Simulation summary

YPt₂Ge in Cmcm by DFT (r2SCAN) => average QTAIM charge of Y 1.81 e, average QTAIM charge of Pt -1.02 e, average QTAIM charge of Ge 0.23 e
FeIr₄Zn₂Sn in P4/mmm by DFT (r2SCAN) => d(log moment)/d(log volume) 0.36, bulk modulus of elasticity 235 GPa
AlPO₄(101̄0) on a ferroelectric orthorhombic ZrO₂(210) substrate by r2SCAN+rVV10 with HSE06 band edges => Ev(AlPO₄) - Ev(ZrO₂) -3.89 eV, Ec(AlPO₄) - Ec(ZrO₂) -1.55 eV
LiMg2HgF8 in Cmmm by DFT (r2SCAN) => Hg-projected spin moment magnitude from a calculation with spin-orbit coupling 0.33 μ_B
MoPd₂Au in R3m by DFT (r2SCAN) => ε″ (interband, 3 eV) 18, ε″ (interband, 5 eV) 8.2
CuPtGaO₄ in Imma by r2SCAN + spin-orbit coupling (remark: The undoped crystal's own electrons and holes change the coefficient by 10 μV/K or more up to 10¹⁹ per cm³ at 600 K and up to 10²⁰ at 900 K, and the second set's often at heavier doping and lower temperature too. Those values, of which some even have their sign reversed, hang on the gap, and on giving electrons and holes the same relaxation time. r2SCAN usually makes a gap too narrow. HSE06 gives these bands a gap of 1.43 eV; The holes are so heavy that they may hop rather than move in bands, which the calculation assumes) => undoped Seebeck coefficient at 300 K in the density-of-states scattering model -813 uV/K, undoped Seebeck coefficient at 600 K in the density-of-states scattering model -396 uV/K, undoped Seebeck coefficient at 900 K in the density-of-states scattering model -257 uV/K
Zr₂Fe₃Si(213̄0) in P6₃/mmc by DFT (r2SCAN) => electron work function 3.86 eV
non-crystalline Ti₀.₆₅Zr₀.₃₅O₂ by r2SCAN+rVV10 (remark: a learned potential made the glass) => harmonic vibrational heat capacity per unit mass at 100 K 0.211 J/g·K, harmonic vibrational heat capacity per unit mass at 150 K 0.342 J/g·K, harmonic vibrational heat capacity per unit mass at 200 K 0.446 J/g·K, harmonic vibrational heat capacity per unit mass at 250 K 0.523 J/g·K, harmonic vibrational heat capacity per unit mass at 300 K 0.580 J/g·K, harmonic vibrational heat capacity per unit mass at 400 K 0.654 J/g·K
MnTiO₄ in Cmmm by r2SCAN+U => formation energy -2.56 eV/atom
ScPtH in P4/mmm by DFT (PBEsol) => mean atomic volume 12.4 A^3/atom
InGa₃P₂As₂ in Pm, constrained to the InGa₃P₂Sb₂ lattice by PET-OMat-S (machine-learned potential) => minimum optical phonon frequency ω_min at the Γ point (imaginary modes negative) 51.91 cm^-1
La₂Ni₂Ag in P4/mbm by DFT (r2SCAN) => first-neighbor distance r(Ni–Ni) 2.46 angstrom, La–Ni nearest-neighbor distance 2.90 angstrom, Ni–Ag nearest-neighbor distance 3.03 angstrom
6H-Ba₃FeIr₂O₉ by DFT (r2SCAN) => calculated band gap Eg of the nonmetallic spin channel 2.76 eV
V2CrCo3 in Cmmm by DFT (r2SCAN) => elastic stiffness C44 136 GPa, elastic stiffness C55 130 GPa, elastic stiffness C66 52.8 GPa
EuAuAs in P6₃/mmc by DFT (r2SCAN) => Au–As nearest-neighbor distance 2.57 angstrom, Eu–Au nearest-neighbor distance 3.30 angstrom
Bi3InSn2Se8 in C2/m by r2SCAN+rVV10 => elastic stiffness C46 1.9 GPa
spinel MnGa₂O₄ by hybrid DFT (HSE06) (remark: without scattering by spins) => κL along a at 300 K (HSE06, BTE) 16.38 W/m-K, lattice contribution to the thermal conductivity along b at 300 K (Boltzmann transport, HSE06 hybrid functional) 16.38 W/m-K, phonon thermal conductivity along c at 300 K from Boltzmann transport calculations with the HSE06 hybrid functional 16.38 W/m-K, HSE06-BTE average κ_lat at 300 K with no isotope scattering 16.48 W/m-K, lattice thermal conductivity along the most conductive direction at 300 K from the Boltzmann transport equation with HSE06 16.38 W/m-K
Li2Pb2PSb in R3m by SevenNet-0 (machine-learned potential) => K0 31 GPa
Ba₈Ir₂Au in C2/m by DFT (r2SCAN) => average QTAIM charge of Ba 0.73 e, average QTAIM charge of Ir -2.05 e, average QTAIM charge of Au -1.70 e
TiZr on amorphous HfO2 by r2SCAN with HSE06 band edges (remark: a learned potential made the glass; doubtful) => EF − Ev at the interface 4.30 eV
VRh₆Sb in P4/mmm by DFT (r2SCAN) => Sb quadrupolar coupling constant CQ (absolute value) 87.3 MHz, maximum antimony nuclear quadrupole resonance (NQR) frequency 26.2 MHz
La₅Sb₃Br in P6₃/mcm by DFT (r2SCAN) => TCR at 300 K 0.34 % per K, electrical resistivity at 77 K 16 μΩ cm, 8 nm wire resistivity at 300 K along the best of three axes 54 μΩ cm, current-weighted electron mean free path at 300 K 4.7 nm, Drude momentum relaxation time at 300 K 12 fs, electron thermal conductivity ke at 300 K (WF law) 9.4 W/m-K
RbInNpCl₆ in P4₂nm by r2SCAN+U => formation energy -1.90 eV/atom
Ag(100) on top of Pr₂O₂Se(011̄1) by r2SCAN+rVV10 with HSE06 band edges (remark: this method failed a lab check: a barrier's change between two metals on one substrate; 4f levels left out) => Ec − EF at the interface 1.10 eV, EF − Ev at the interface 1.90 eV
Sc₃In₅ in Cmmm by MACE-MPA-0 (machine-learned potential) => mean atomic volume 23.1 A^3/atom
InAs in P42/mnm by r2SCAN+rVV10 => formation energy -0.28 eV/atom [experiment: InAs (F-43m): formation enthalpy -60 kJ/mol (298 K, thermochemical tables)]
V₂O₅ in C2/m, free holes by r2SCAN + spin-orbit coupling => thermopower S with 1e+18 carriers/cm³ at 600 K 805 uV/K, thermopower S with 1e+19 carriers/cm³ at 600 K 606 uV/K, thermopower S with 1e+20 carriers/cm³ at 600 K 408 uV/K, thermopower S with 1e+21 carriers/cm³ at 600 K 212 uV/K
KNdCdTe₃(010) in Cmcm by DFT (r2SCAN) (remark: 4f levels left out) => VBM depth below vacuum 3.90 eV
Ge4SeTe3 in Pm by evGW0@r2SCAN => calculated energy band gap 0.23 eV
YPt3As in I4mm by DFT (r2SCAN) => plasma frequency 3.87 eV, root-mean-square Fermi velocity 5.19 ×10⁵ m/s, bulk resistivity × electron mean free path 17.6 ×10⁻¹⁶ Ω m², smallest principal plasma frequency 3.83 eV, highest plasma frequency ωp in any direction 3.96 eV, resistivity scaling figure of merit ρλ for the best axis 17.0 ×10⁻¹⁶ Ω m²
ordered Zr₀.₅Ti₁.₅Ge in I4mm by DFT (r2SCAN) => minimum optical phonon frequency ω_min at the Γ point (imaginary modes negative) 117.3 cm^-1
K2Sn2O3 in I213, holes by HSE06 + spin-orbit coupling => thermopower S with 1e+18 carriers/cm³ at 600 K 411 uV/K, thermopower S with 1e+19 carriers/cm³ at 600 K 221 uV/K, thermopower S with 1e+20 carriers/cm³ at 600 K 78 uV/K